First-principles data

Q: What does r²SCAN give for double perovskite HoBa₂SbO₆ (remark: 4f levels left out)?
A: The pressure derivative of the band gap is 80.1 meV/GPa, the computed volume deformation potential of the band gap a_V is -11.8 eV, the computed volume deformation potential of the minimum direct band gap is -11.8 eV and the bulk modulus −V(∂P/∂V) is 148 GPa.

Q: What does r²SCAN give for Cu₂ThP₂ [No. 164]?
A: The pressure derivative of the band gap is -20.2 meV/GPa, the computed volume deformation potential of the band gap a_V is 2.37 eV, the computed volume deformation potential of the minimum direct band gap is 2.08 eV and the bulk modulus −V(∂P/∂V) is 117 GPa.

Task: estimate the r²SCAN result for BiKFr₂F₆ [No. 225].
Answer: pressure derivative of the band gap 14.4 meV/GPa, computed volume deformation potential of the band gap a_V -0.47 eV, computed volume deformation potential of the minimum direct band gap -0.96 eV and bulk modulus −V(∂P/∂V) 32.3 GPa

Task: estimate the r2SCAN+U result for VCa₂O₃ [No. 164].
Answer: pressure derivative of the band gap -16.2 meV/GPa, computed volume deformation potential of the band gap a_V 2.22 eV, computed volume deformation potential of the minimum direct band gap 2.18 eV, slope of ln(magnetic moment) vs. ln(volume) 0.23 and bulk modulus −V(∂P/∂V) 137 GPa

Q: What does r²SCAN give for TiHf₃Ba₄O₁₂ [No. 38]?
A: The pressure derivative of the band gap is -17.5 meV/GPa, the computed volume deformation potential of the band gap a_V is 2.75 eV and the bulk modulus −V(∂P/∂V) is 157 GPa.

Task: estimate the r²SCAN result for SrSbF7 [P-1].
Answer: pressure derivative of the band gap 2.1 meV/GPa, computed volume deformation potential of the band gap a_V -0.07 eV, computed volume deformation potential of the minimum direct band gap -0.08 eV and bulk modulus −V(∂P/∂V) 33.2 GPa

Task: estimate the r²SCAN result for aragonite CaCO₃ [No. 62].
Answer: pressure derivative of the band gap -2.1 meV/GPa, computed volume deformation potential of the band gap a_V 0.16 eV, computed volume deformation potential of the minimum direct band gap 0.13 eV and bulk modulus −V(∂P/∂V) 75.2 GPa
As measured, CaCO3 (Pnma) has a bulk modulus of 64.8 GPa (aragonite, powder, K0' = 4, high-pressure X-ray diffraction).

Task: estimate the r2SCAN+rVV10 result for In₇Br₉ [No. 205].
Answer: pressure derivative of the band gap -230 meV/GPa, computed volume deformation potential of the band gap a_V 4.15 eV, computed volume deformation potential of the minimum direct band gap 4.15 eV and bulk modulus −V(∂P/∂V) 18.1 GPa

Q: What does r²SCAN give for CaTa2O6 [Pm-3]?
A: The pressure derivative of the band gap is 21.2 meV/GPa, the computed volume deformation potential of the band gap a_V is -3.62 eV, the computed volume deformation potential of the minimum direct band gap is -3.62 eV and the bulk modulus −V(∂P/∂V) is 171 GPa.

Task: estimate the r2SCAN+rVV10 result for C4H11BBrF4N [P21/m].
Answer: pressure derivative of the band gap 20.1 meV/GPa, computed volume deformation potential of the band gap a_V -0.34 eV, computed volume deformation potential of the minimum direct band gap -0.38 eV and bulk modulus −V(∂P/∂V) 16.9 GPa

Q: What does r²SCAN give for Mo₃ThK₂O₁₂ [No. 15]?
A: The pressure derivative of the band gap is -16.8 meV/GPa, the computed volume deformation potential of the band gap a_V is 0.64 eV, the computed volume deformation potential of the minimum direct band gap is 0.66 eV and the bulk modulus −V(∂P/∂V) is 38.2 GPa.

Task: estimate the r²SCAN result for RbZn2(BO3)Br2 [R32].
Answer: pressure derivative of the band gap 72.2 meV/GPa, computed volume deformation potential of the band gap a_V -2.17 eV, computed volume deformation potential of the minimum direct band gap -2.33 eV and bulk modulus −V(∂P/∂V) 30.1 GPa

Task: estimate the r2SCAN+rVV10 result for Cu4HfTe4 [I-42m].
Answer: pressure derivative of the band gap -36.4 meV/GPa, computed volume deformation potential of the band gap a_V 2.17 eV, computed volume deformation potential of the minimum direct band gap 1.42 eV and bulk modulus −V(∂P/∂V) 59.7 GPa

Task: estimate the r2SCAN+rVV10 result for BaAg₂C₂O₆ [No. 147].
Answer: pressure derivative of the band gap 70.0 meV/GPa, computed volume deformation potential of the band gap a_V -2.48 eV, computed volume deformation potential of the minimum direct band gap -2.46 eV and bulk modulus −V(∂P/∂V) 35.4 GPa

Task: estimate the r2SCAN+rVV10 result for C₁₀H₈MnO₆ [No. 15].
Answer: pressure derivative of the band gap 75.2 meV/GPa, computed volume deformation potential of the band gap a_V -0.78 eV, computed volume deformation potential of the minimum direct band gap -0.78 eV, slope of ln(magnetic moment) vs. ln(volume) 0.06 and bulk modulus −V(∂P/∂V) 10.3 GPa

Q: What does r2SCAN+U give for Fe₂Mo₂O₇(SeO₃)₂·H₂O [No. 15]?
A: The pressure derivative of the band gap is 9.3 meV/GPa, the computed volume deformation potential of the band gap a_V is -0.41 eV, the computed volume deformation potential of the minimum direct band gap is -0.82 eV, the slope of ln(magnetic moment) vs. ln(volume) is 0.01 and the bulk modulus −V(∂P/∂V) is 44.4 GPa.

Q: What does r2SCAN+U give for Sn₄Mn₃CaO₁₂ [No. 204]?
A: The pressure derivative of the band gap is 22.9 meV/GPa, the computed volume deformation potential of the band gap a_V is -4.26 eV, the computed volume deformation potential of the minimum direct band gap is -4.23 eV, the slope of ln(magnetic moment) vs. ln(volume) is 0.03 and the bulk modulus −V(∂P/∂V) is 186 GPa.

Q: What does r²SCAN give for YF₃ [No. 194]?
A: The pressure derivative of the band gap is 33.4 meV/GPa, the computed volume deformation potential of the band gap a_V is -4.77 eV, the computed volume deformation potential of the minimum direct band gap is -5.53 eV and the bulk modulus −V(∂P/∂V) is 143 GPa.

Task: estimate the r²SCAN result for AgSrSbS₃ [No. 11].
Answer: pressure derivative of the band gap 115 meV/GPa, computed volume deformation potential of the band gap a_V -3.72 eV, computed volume deformation potential of the minimum direct band gap -4.35 eV and bulk modulus −V(∂P/∂V) 32.5 GPa

Q: What does r²SCAN give for TiYSbO₆ [No. 163]?
A: The pressure derivative of the band gap is 16.3 meV/GPa, the computed volume deformation potential of the band gap a_V is -2.53 eV, the computed volume deformation potential of the minimum direct band gap is -2.79 eV and the bulk modulus −V(∂P/∂V) is 155 GPa.

Task: estimate the r2SCAN+U+rVV10 result for Fe₇Sb₁₀O₁₈Br₈ [No. 2].
Answer: pressure derivative of the band gap -57.4 meV/GPa, computed volume deformation potential of the band gap a_V 1.62 eV, computed volume deformation potential of the minimum direct band gap 1.62 eV, slope of ln(magnetic moment) vs. ln(volume) 0.01 and bulk modulus −V(∂P/∂V) 28.2 GPa

Q: What does r2SCAN+U give for double perovskite Ba2MnWO6 [Fm-3m]?
A: The pressure derivative of the band gap is -53.0 meV/GPa, the computed volume deformation potential of the band gap a_V is 7.16 eV, the computed volume deformation potential of the minimum direct band gap is 7.16 eV, the slope of ln(magnetic moment) vs. ln(volume) is 0.10 and the bulk modulus −V(∂P/∂V) is 135 GPa.

Q: What does r2SCAN+rVV10 give for PbFCl-type CaHBr?
A: The pressure derivative of the band gap is -164 meV/GPa, the computed volume deformation potential of the band gap a_V is 3.72 eV, the computed volume deformation potential of the minimum direct band gap is 3.72 eV and the bulk modulus −V(∂P/∂V) is 22.7 GPa.

Q: What does r2SCAN+U give for NbMnLaBaO₆ [No. 1]?
A: The pressure derivative of the band gap is -43.3 meV/GPa, the computed volume deformation potential of the band gap a_V is 5.91 eV, the computed volume deformation potential of the minimum direct band gap is 6.03 eV, the slope of ln(magnetic moment) vs. ln(volume) is 0.09 and the bulk modulus −V(∂P/∂V) is 137 GPa.

Q: What does r2SCAN+rVV10 give for SnBaOTe [No. 62]?
A: The pressure derivative of the band gap is 17.2 meV/GPa, the computed volume deformation potential of the band gap a_V is -0.60 eV, the computed volume deformation potential of the minimum direct band gap is -0.60 eV and the bulk modulus −V(∂P/∂V) is 34.9 GPa.

Task: estimate the r²SCAN result for α-cristobalite SiO₂.
Answer: pressure derivative of the band gap 136 meV/GPa, computed volume deformation potential of the band gap a_V -2.05 eV, computed volume deformation potential of the minimum direct band gap -2.05 eV and bulk modulus −V(∂P/∂V) 15.1 GPa
Measurements on it find a bulk modulus of 11.5 GPa (single crystal, X-ray diffraction under pressure).

Q: What does r2SCAN+rVV10 give for PdC₁₀N₂H₁₀Cl₆ [No. 2]?
A: The pressure derivative of the band gap is -33.9 meV/GPa, the computed volume deformation potential of the band gap a_V is 0.41 eV, the computed volume deformation potential of the minimum direct band gap is 0.02 eV and the bulk modulus −V(∂P/∂V) is 12.1 GPa.

Q: What does r2SCAN+rVV10 give for C₈H₁₆Cu₄I₄S₄ [No. 85]?
A: The pressure derivative of the band gap is -207 meV/GPa, the computed volume deformation potential of the band gap a_V is 3.04 eV, the computed volume deformation potential of the minimum direct band gap is 3.03 eV and the bulk modulus −V(∂P/∂V) is 14.7 GPa.

Task: estimate the r2SCAN+rVV10 result for NbI₃ [No. 12].
Answer: pressure derivative of the band gap -53.6 meV/GPa, computed volume deformation potential of the band gap a_V 0.72 eV, computed volume deformation potential of the minimum direct band gap 0.72 eV, slope of ln(magnetic moment) vs. ln(volume) 0.38 and bulk modulus −V(∂P/∂V) 13.4 GPa

Task: estimate the r²SCAN result for CuZn2GaS4 [I-42m].
Answer: pressure derivative of the band gap 69.8 meV/GPa, computed volume deformation potential of the band gap a_V -5.72 eV, computed volume deformation potential of the minimum direct band gap -5.72 eV and bulk modulus −V(∂P/∂V) 82.1 GPa

Task: estimate the r2SCAN+rVV10 result for Zn₂GeTe₄ [No. 121].
Answer: pressure derivative of the band gap -77.8 meV/GPa, computed volume deformation potential of the band gap a_V 2.68 eV and bulk modulus −V(∂P/∂V) 34.4 GPa

Task: estimate the r²SCAN result for Ag₂Sr₂F₇ [No. 12].
Answer: pressure derivative of the band gap -6.4 meV/GPa, computed volume deformation potential of the band gap a_V 0.15 eV, computed volume deformation potential of the minimum direct band gap 0.23 eV, slope of ln(magnetic moment) vs. ln(volume) -0.17 and bulk modulus −V(∂P/∂V) 23.3 GPa